Ca2Ga6Al (P-3m1) by r²SCAN → volume 20 Å³ per atom
HfRh3B (Pm-3m, cubic) by WC → volume 14 Å³ per atom
POF (Pna2_1, orthorhombic) by HSE06+D3(BJ) → volume 17 Å³ per atom
Rb2NaCrF6 (Fm-3m, cubic) by r²SCAN+U → volume 15 Å³ per atom [experimental value: volume 14.91 Å³/atom (diffraction)]
YZnIn5 (P4/mmm, tetragonal) by r²SCAN+SOC → volume 24 Å³ per atom
Ni2GaS4 (Fd-3m, cubic) by HSEsol → volume 16 Å³ per atom
SrTiO2 (P4mm, tetragonal) by r²SCAN+U → volume 15 Å³ per atom
Ba4SrPt (Cmcm, orthorhombic) by r²SCAN → volume 55 Å³ per atom